MS0 run on HfLiZn [P-6m2] finished: calculated electronic band gap = 0.00 eV
HSE06 run on MnIrCoGe [F-43m], at 12 GPa finished: calculated electronic band gap = 0.00 eV
r²SCAN run on monoclinic Ag1 S2 Se1 Y4 [P2/m] finished: calculated electronic band gap = 0.00 eV
HSE06 run on calcite-type aluminum orthoborate [R-3c] finished: calculated electronic band gap = 7.95 eV
DD-r2SCANH with spin-orbit coupling run on trigonal ordered Mg0.2Zn0.8O [P3m1] finished: calculated electronic band gap = 3.75 eV [measured: Mg0.2Zn0.8O (wurtzite, P63mc): band gap = 3.58 eV (film, 300 K, UV-Vis transmittance and reflectance)]
LC-ωPBE run on tetragonal B1 Ga1 P2 [P-4m2], at 2 GPa finished: calculated electronic band gap = 5.49 eV
HSE06 run on orthorhombic Al2 S2 Se2 Sr1 [Cccm] finished: calculated electronic band gap = 4.43 eV
LDA run on SrTiO3 [R3m] (remark: doubtful) finished: calculated electronic band gap = 1.81 eV [measured: SrTiO3 (Pm-3m): band gap = 3.2 eV (powder, photoelectrochemical photocurrent spectrum)]
r2SCAN-L run on tetragonal Cu1 Ir2 Rh1 [I-4m2], on the lattice of Ir2RhPt finished: calculated electronic band gap = 0.00 eV
HSE06 run on monoclinic F5 Ir1 Li1 [C2/c] finished: calculated electronic band gap = 2.31 eV
HSE06 run on orthorhombic Al2 B3 P5 [Imm2] finished: calculated electronic band gap = 0.91 eV
HSE06 run on monoclinic K2 Se6 Sn1 U2 [C2/m] finished: calculated electronic band gap = 1.84 eV